First-principles data

We ran r2SCAN+rVV10 on Li3Y2P3 (R-3m) and found that its volume is 18 Å³ per atom.
When Na2AuSb (R3m) is calculated with r2SCAN+rVV10, the formation energy is -0.5 eV per atom.
In the lab, unstrained BP (F-43m) shows a volume of 11.77 Å³/atom (diffraction). We ran GFN1-xTB (tight binding) on zinc-blende BP (F-43m) (-3% biaxial strain in the (111) plane) and found that its volume is 11 Å³ per atom.
Measurements on HgIn2Se4 (I-4) find a band gap of 1.45 eV. When mercury indium selenide (HgIn2Se4) (I-4) is calculated with DFT-HSE06, the calculated band gap is 1.4 eV.
We ran DFT-PBE on LiRh2AgBi2 (P-3m1) and found that its density is 10.83 g/cm³, its energy above competing phases is 77 meV/atom, its cohesive energy is 3.58 eV/atom and its states at Fermi level is 0.52 per eV per atom.
We ran DFT-PBEsol on YZnSn (Imma) and found that its lowest optical phonon at the zone centre (negative if imaginary) is 34.83 cm⁻¹.
When alpha-Ti (P63/mmc) is calculated with GFN1-xTB (tight binding) (remark: without LO-TO splitting), the highest zone-center phonon is 307 cm⁻¹.
We ran DFT-HSE06 on Na2UF6 (Immm) and found that its calculated band gap is 3.6 eV.
In experiments on LaB6 (Pm-3m), the Young's modulus is 479 GPa (298 K), the C11 is 474 GPa (single crystal, 200 K, ultrasonic), the C12 is 18 GPa (single crystal, 200 K, ultrasonic) and the C44 is 84 GPa (single crystal, 200 K, ultrasonic). We ran DFT-PBEsol on lanthanum hexaboride (LaB6) (Pm-3m) and found that its density of states within about 0.2 eV of the Fermi level is 0.128 states/eV per atom, its shear modulus (Hill average) is 134.1 GPa, its Young's modulus (Hill average) is 322.5 GPa, its elastic constant C11 is 489.5 GPa, its elastic constant C12 is 26.37 GPa and its elastic constant C44 is 91.46 GPa.
Experimentally, IrBr3 (C2/m) has a density of 6.82 g/cm³ (monoclinic, 298 K) and a cohesive energy of 3.06 eV per atom (heats of formation). When iridium(III) bromide (IrBr3) (C2/m) is calculated with r2SCAN+rVV10, the density is 6.85 g/cm³, the energy above competing phases is -138 meV/atom and the cohesive energy is 3.40 eV/atom.
We ran SevenNet-0 (machine-learned potential) on Na2HgS2 (I4/mmm) and found that its lowest optical phonon at the zone centre (negative if imaginary) is 35.84 cm⁻¹.
When InGaO3 (R3c) is calculated with DFT-r2SCAN, the magnetic moment is 0.0 μB per atom.
We ran PBEsol+D3(BJ) on SrAlSiH (P3m1) (-0.75% (0001) biaxial strain) and found that its energy relative to the unstrained cell is 1.202 meV/atom and its mean in-plane stress, positive in tension is -1.430 GPa.
When a neutral Pt vacancy (next to 2 S, 4 Se and 2 Ta) in TaPt3S2Se6 (Pm) (36-atom cell) is calculated with PBE+D3(BJ), the density of states within about 0.4 eV of the Fermi level is 0.267 states/eV per atom.
When ZnHgSe2 (P-4m2) is calculated with DFT-r2SCAN, the hole mass (harmonic mean over directions) is 0.110 m_e.
When a sheet of AgBP2S6 is calculated with DFT-PBEsol, the electron effective mass is 0.68 electron masses.
We ran DFT-HSE06 on La2HgO2S2 (P42/nmc) and found that its formation energy is -2.4 eV per atom.
When Cs2NbSF5 (I4mm) is calculated with r2SCANh, the calculated least direct gap is 4.14 eV, the density is 3.68 g/cm³ and the energy above competing phases is 23 meV/atom.
We ran WC+SOC on fluorite-type AuIn2 (+2% (111) biaxial strain) and found that its density of states within about 0.2 eV of the Fermi level is 0.355 states/eV per atom and its mean Fermi velocity is 10.92 10⁵ m/s.
When K3Sn2HO3 (P-3m1) (start: HSE06) is calculated with derived from G₀W₀@HSE06, the widening of HSE06's gap by G0W0 is 1.05 eV.
We ran DFT-HSE06 on CuInPI (I212121) (remark: doubtful: the step to a band edge, which was taken from another method's bands, may not hold here) and found that its calculated band gap is 1.1 eV.
When Rb6Po2S (I4/mmm) is calculated with r2SCAN+rVV10, the calculated band gap is 1.8 eV.
When a sheet of boron nitride (BN) (P-6m2) (4L) is calculated with rev-vdW-DF2, the cleavage energy is 0.4 J/m².
We ran DFT-HSE06 on CsAlS2 (C2/c) and found that its calculated band gap is 4.5 eV.
When NaPS3 (P2_1/m) is calculated with DFT-r2SCAN, the calculated band gap is 2.4 eV.
We ran DFT-PBEsol on SrGaSiH (P3m1) (+2% (0001) biaxial strain) (remark: doubtful) and found that its mean distance to the nearest neighbour is 2.117 Å and its strain normal to the (0001) plane is -1.759 %.
When UCuPN (P4/nmm) is calculated with DFT-r2SCAN, the formation energy is -1.1 eV per atom.
When LaMgB8 (Pmmm) is calculated with DFT-PBE, the magnetic moment is 0.0 μB per atom.
We ran PET-OMAD-S (machine-learned potential) on TiTaZrAl5 (P4/mmm) and found that its lowest optical phonon at the zone centre (negative if imaginary) is 132.9 cm⁻¹.
We ran the Bethe-Salpeter equation (on r2SCAN's bands) on Tl2TeCl6 (Fm-3m) and found that its binding energy of the lowest singlet exciton by the Bethe-Salpeter equation is 0.426 eV, its height of the first bright exciton above the lowest singlet is 0.000 meV, its total oscillator strength of the first bright exciton is 1.66 per nm³ and its height of the lowest singlet exciton above the lowest triplet is 901.5 meV.
We ran HSE06@PBE on HZO (HfZrO4) (Pc) and found that its calculated widest gap near the Fermi level is 5.675 eV and its calculated gap between filled and empty levels is 5.675 eV.
When sodium indate (NaInO2) (R-3m) (+2.4% (0001) biaxial strain) is calculated with AM05, the volume is 13 Å³ per atom.